At the GGA-PBEsol level, beta-LiAl (space group Fd-3m) shows a λ of 0.284 and an electron mean free path (EMFP) at 300 K of 12.17 nm.

At the revPBE level, Ge2SiSn3 (space group P3m1) shows a formation energy of 0.11 eV atom⁻¹.

According to GGA-PBEsol, tetragonal calcium disilicide has a density of states N(E) averaged over approximately E_F ± 0.2 eV of 0.262 states/eV per atom, an isotropically averaged Drude plasma energy of 4.034 eV, a ħω_p,ab of 4.409 eV, a c-axis unscreened plasma energy of 3.153 eV, a direction-averaged ρλ of 21.70 10⁻¹⁶ Ω m² and an ab-plane ρ × λ of 18.94 10⁻¹⁶ Ω m².

At the r²SCAN level, ordered RbTa0.5Nb0.5O3 (space group P4mm) shows a shear modulus μ of 34 GPa and a Young modulus of 87 GPa.

At the r²SCAN level, Al2IrTi (space group I-4m2) shows a lowest Γ-point phonon frequency excluding acoustic modes (imaginary reported as negative) of 140.7 cm^-1.

At the PBE+D3 level, hcp Mg (space group P63/mmc) (+0.5% biaxial strain in the (0001) plane) (remark: doubtful) shows a Fermi-surface average of v_F of 9.162 10⁵ m/s.

According to r²SCAN, A15 Nb3Sn (space group Pm-3n) has a crystallographic density D_x of 8.841 g/cm^3, a nearest-neighbor distance averaged over all atoms of 2.731 Å, a length of lattice vector a of 5.305 Å and a ⟨d⟩ from the Sn site to its 12 NNs of 2.966 Å. Measurements on Nb3Sn (Pm-3n) find a density of 8.95 g/cm³ (Cr3Si type) and a = 5.28 Å (Cr3Si type (cP8), Nb-rich side).

According to MACE-MPA-0 (machine-learned potential), CaMg2 (space group P6/mmm) has an average volume per atom of 29.2 Å^3/atom. Experiment gives CaMg2 (P63/mmc) a volume of 28.62 Å³/atom (diffraction).